{"formula": "rhombohedral MgLu2GeO6", "sg": "R-3, no. 148", "xc": "DFT (PBEsol)", "remark": "without LO-TO splitting", "highest zone-center phonon [cm⁻¹]": 699}
{"formula": "monoclinic Ba2CaTaSe6", "sg": "C2/m, no. 12", "xc": "r2SCAN meta-GGA", "mean distance from the Se site to its first shell of neighbours [Å]": 2.563}
{"formula": "orthorhombic dicobalt boride", "sg": "Fddd, no. 70", "case": "opposite spins on successive (100) layers", "xc": "r2SCAN meta-GGA", "density [g/cm³]": 8.271, "mean distance to the nearest neighbour [Å]": 2.101, "experiment": "Co2B (I4/mcm): density = 8100 kg/m³"}
{"formula": "Er2Fe3Al", "sg": "R-3m", "xc": "r2SCAN meta-GGA", "remark": "4f moments left out", "largest atomic moment [μB]": 2.51, "magnetisation [T]": 0.00, "size of the spin polarisation at Fermi level [%]": 0.00, "lead of parallel spins over the best other order [meV per magnetic atom]": -84}
{"formula": "monoclinic KEr(NH2)4", "sg": "C2/c, no. 15", "xc": "r2SCAN meta-GGA", "field gradient Vzz (K) [×10²¹ V/m²]": 2.20, "field gradient's asymmetry (K)": 0.57, "quadrupole coupling size (K) [MHz]": 3.21, "highest NQR line (K) [MHz]": 1.69}
{"formula": "orthorhombic Mn5Ru3", "sg": "Cmmm, no. 65", "xc": "r2SCAN meta-GGA", "remark": "metallic, and in good metals electrons carry most of the heat", "bulk over shear modulus": 1.79, "longitudinal sound speed [km/s]": 5.58, "transverse sound speed [km/s]": 3.15, "mean sound speed [km/s]": 3.51, "Debye temperature [K]": 438, "minimum lattice thermal conductivity [W/(m K)]": 1.2}
{"formula": "Sr2Pd2Cu15", "sg": "R-3m", "xc": "r2SCAN meta-GGA", "formation energy [eV per atom]": -0.1}
{"formula": "tetragonal silver gallium telluride", "sg": "P-4m2, no. 115", "xc": "HSE06 hybrid DFT", "electronic permittivity": 9.25, "refractive index": 3.04, "birefringence": 0.012, "reflectance below the gap": 0.255, "electronic polarisability [Å³ per formula unit]": 21.1, "experiment": "AgGaTe2 (I-42d): size of the birefringence = 0.017 (at 15000 nm); AgGaTe2 (chalcopyrite, I-42d): electronic permittivity = 11 (along c), refractive index = 3.3"}
{"formula": "tetragonal LaRh2GaAs", "sg": "P4/nmm, no. 129", "xc": "r2SCAN meta-GGA", "resistivity times mean free path along worst axis [×10⁻¹⁶ Ω m²]": 17.0}
{"formula": "orthorhombic NaLiFe(PO4)F", "sg": "Pnma, no. 62", "xc": "HSE06 hybrid DFT", "calculated band gap [eV]": 3.5}
{"formula": "hexagonal LaPd2Al3", "sg": "P6/mmm, no. 191", "xc": "r2SCAN meta-GGA", "highest phonon frequency [cm-1]": 404, "mean phonon frequency [cm-1]": 175, "Debye temperature of the mean phonon frequency [K]": 336, "widest phonon gap [cm-1]": 7, "zero point energy [meV/atom]": 32.6, "isochoric specific heat at 298 K [J/(g K)]": 0.322}
{"formula": "hexagonal GeTa3S6", "sg": "P63/mcm, no. 193", "xc": "r2SCAN meta-GGA", "elastic constant (C11) [GPa]": 198, "elastic constant (C12) [GPa]": 51.7, "elastic constant (C13) [GPa]": 24.2, "elastic constant (C33) [GPa]": 108, "elastic constant (C44) [GPa]": 36.5}